Computed values

crystal, symmetry, system, method, remark, result, lab value
rock-salt HfN, -, biaxially strained by +2% in the (001) plane, SevenNet-0 (machine-learned potential), without LO-TO splitting, maximum zone-center phonon frequency (no LO-TO splitting) 368 1/cm, -
hexagonal Tl3Y, P6_3/mmc, -, DFT-r2SCAN, -, magnetic moment per atom 0.00 μB per atom, -
Nb3Os, Fm-3m, -, "phonons alone in PBEsol, at 300 K", -, electron mean free path λ (300 K) 15.8 nm, -
Rb, Im-3m, at 4 GPa, DFT-PBEsol, doubtful, coefficient of linear expansion at 300 K averaged over the three principal axes 12.84 ppm/K; average Grüneisen parameter at 300 K 0.647, "Rb (Im-3m) at ambient pressure: Grüneisen parameter 1.48 (293 K, from expansion); Rb (body-centered cubic, Im-3m) at ambient pressure: linear thermal expansion coefficient 90 10⁻⁶/K"
NbSe2I2, C2/m, -, r²SCAN+rVV10 with independent particles and r²SCAN+rVV10's gap, -, independent-particle electronic dielectric constant 6.08; polarization-dependent absorption edge shift 0.36 eV, -
orthorhombic Co2Sc7Te2, Imm2, treated as non-magnetic, DFT-r2SCAN, -, formation enthalpy -0.59 eV per atom, -
SrPtSb-type AsBaPt, -, -, DFT-r2SCAN, -, ω_log (r2SCAN) 8.5 meV; clean-limit London penetration depth (r2SCAN) 61 nm; coherence length ξ of the defect-free superconductor calculated with the r2SCAN functional 97 nm; superconducting gap variation over the Fermi surface (r2SCAN) 39 %; λ⟨ω²⟩ (r2SCAN) 92 meV², -
Y3MgTl2, P-3m1, -, WC, -, density of states N(E) averaged over approximately EF ± 0.4 eV 0.656 states/eV per atom; ΔE_mix vs. Pm-3m YTl and Pm-3m YMg -59.26 meV atom⁻¹, -
orthorhombic Al2As2Cs2O7, Imm2, -, DFT-r2SCAN, -, magnetic moment per atom 0.00 μB per atom, -
rhombohedral Al2MnNiO6, R3, -, r²SCAN+U, -, "maximum local moment m_max 2.62 μB; lowest energy among non-FM spin configurations, referenced to FM -48.5 meV per magnetic atom", -
orthorhombic BaNaS4V, Ama2, -, DFT-PBE, -, crystallographic density Dx 2.93 g/cc; energy above the convex hull of competing phases 18 meV atom⁻¹; energy of cohesion 4.26 eV per atom, -
cubic AlCuTiW, F-43m, -, DFT-r2SCAN, -, Debye temperature (elastic) 327.4 K, -
3R-AlCuO2, -, "(0001)-plane biaxial strain: +1%, cell clamped out of plane", DFT-PBEsol, -, mean nearest-neighbour (NN) spacing 1.874 Å; minimum first-shell coordination distance d_min of Cu 1.859 Å; maximum distance from Cu to its first-shell neighbors 1.859 Å, -
tetragonal CuLaOS, P4/nmm, "temperature: 300, bands: hse06, carriers: holes, doping: 19", "AMSET (r²SCAN's bands fitted to HSE06's, with spin-orbit coupling)", -, "AMSET hole mobility along the second-best axis at 300 K 19 cm²/(V s); polar optical phonon (POP) fraction of intrinsic hole scattering at 300 K 98 %; 1/τ_POP (holes, pure crystal, 300 K) 120.7 per ps; Seebeck coefficient calculated with AMSET at 300 K and a hole concentration of 10¹⁹ cm⁻³ 353 μV/K", -
hexagonal Ga2Y, P6/mmm, same cell size and shape as YSi2, DFT-PBEsol, doubtful, lowest optical-branch frequency at the BZ center (negative for an imaginary mode) 42.46 1/cm, -
tetragonal Bi2O2Se, I4/mmm, -, DFT-PBEsol, -, cell volume per atom 18.2 Å3/atom, volume 18.49 Å³/atom (diffraction)